DFT results

r²SCAN run on Al7Au3Pr in R-3c finished: interband ε2 (3 eV) = 22, interband ε2 (5 eV) = 6.9
r2SCAN+rVV10 run on RbAgSe4 in P212121 finished: electron effective mass = 0.85 m_e
an independent-particle absorption spectrum (r2SCAN, shifted to HSE06's gap) run on NbLaSr2N4 in P-42_1c finished: calculated height of the onset of absorption above the band gap = 0.08 eV, birefringence at 589 nm = 0.269, refractive index at 589 nm = 2.73
r²SCAN run on Ir2Sc2La in I4/mmm finished: states at the Fermi level = 0.59 per eV per atom
PET-OMat-S (machine-learned potential) run on TaNbCo3Cu in R3m, +3% biaxial strain in the (0001) plane finished: lowest optical phonon at the zone centre (negative if imaginary) = -35.07 cm⁻¹
r²SCAN run on Pd7Fe2 in Fmmm finished: site moments (Fe) = 3.54 μB
r²SCAN run on (2-1-13) CaGeO3 surface in R-3 finished: surface energy = 0.82 J/m2
r2SCAN+rVV10 run on ScH2Cl in R-3m finished: electron density of states mass = 3.7 m_e, effective density of conduction states at 300 K = 1.8e+20 per cm³, distance to the next conduction band = 0.16 eV, hole mass = 0.075 m_e, hole density of states mass = 0.31 m_e, effective density of valence states at 300 K = 4.4e+18 per cm³
HSE run on LiBO2 in Pnma finished: calculated band gap = 7.08 eV [experiment: LiBO2 (P21/c): optical gap 7.56 eV (vacuum-UV transmission cutoff)]
r2SCAN+D3(BJ) run on C16H8N2 in P-1, under an applied pressure of 3 GPa finished: lattice constant a = 3.503 Å, lattice constant b = 7.945 Å, lattice constant c = 8.726 Å, density = 1.665 g/cm³, mean distance to the nearest neighbour = 1.167 Å, shortest distance from H to its first shell of neighbours = 1.078 Å [experiment: C16H8N2 (P-1): a = 3.798, b = 8.391, c = 9.099 Å (103 K, X-ray diffraction, on the paper's own axes)]
r2SCAN+U shifted to the HSE06 gap run on cubic IrNiSr2O6 finished: refractive index at long wavelengths = 2.50, electronic permittivity = 6.27, refractive index at 589 nm = 3.11, onset of direct absorption at 1 per μm = 2.12 eV, calculated onset above band gap = 0.31 eV, onset of direct absorption at 10 per μm = 2.18 eV
MACE-MPA-0 (machine-learned potential) run on InNiPdTi in F-43m finished: lowest optical phonon at the zone centre (negative if imaginary) = 100.2 cm⁻¹
r2SCAN+rVV10 run on C26H38N6Ni in C2/m finished: formation energy = -0.07 eV/atom
r2SCAN with HSE06 band edges run on crystalline Cr3Pt/amorphous Al2O3 stack, interfacial oxygen 7 nm⁻² (remark: a learned potential made the glass; doubtful) finished: hole barrier = 2.703 eV
rev-vdW-DF2 run on GaAlTeS in P3m1 finished: lowest optical phonon at the zone centre (negative if imaginary) = 68.23 cm⁻¹
GGA-PBEsol run on Mg2Zn2SeTe3 in R3m, -2% [11-20] uniaxial strain (remark: without LO-TO splitting) finished: highest zone-center phonon = 291 cm-1
r2SCAN+rVV10 run on Cr2S2ICl in Pmm2 finished: calculated band gap = 0.81 eV
HSE run on CuAuLa2 in P4/mmm finished: calculated band gap = 0.00 eV
r²SCAN run on Zr3PdPt2InAl2 in Amm2 finished: interband ε2 (3 eV) = 13, interband ε2 (5 eV) = 12
r2SCAN+rVV10 run on ScGeSbS4 in R3m finished: electron effective mass = 0.96 m_e
SevenNet-0 (machine-learned potential) run on Ba2Cu2Cd2O5 in C2/m finished: formation energy = -1.39 eV/atom
HSE06 + spin-orbit coupling run on Bi2TeS2 in R3m finished: undoped Seebeck coefficient with scattering by density of states (300 K) = -436 μV/K, undoped Seebeck coefficient with scattering by density of states (600 K) = -274 μV/K, undoped Seebeck coefficient with scattering by density of states (900 K) = -195 μV/K
r²SCAN run on GaZn3Sr2Ge4 in P-4m2 (remark: metallic, and in good metals electrons carry most of the heat) finished: bulk over shear modulus = 2.17, longitudinal sound speed = 4.16 km/s, transverse sound speed = 2.22 km/s, mean sound speed = 2.48 km/s, Debye temperature = 269 K, minimum lattice thermal conductivity = 0.64 W/(m K)
HSE run on amorphous Y2O3, interstitial N, mean over sites (remark: this method missed its lab check; a learned potential made the glass) finished: vertical level above valence band (charge -1 to 0) = 0.91 eV, vertical level below conduction band (charge -1 to 0) = 4.25 eV, vertical level above valence band (charge -2 to -1) = 0.84 eV, vertical level below conduction band (charge -2 to -1) = 4.31 eV, vertical level above valence band (charge -2 to -3) = 4.32 eV, vertical level below conduction band (charge -2 to -3) = 0.84 eV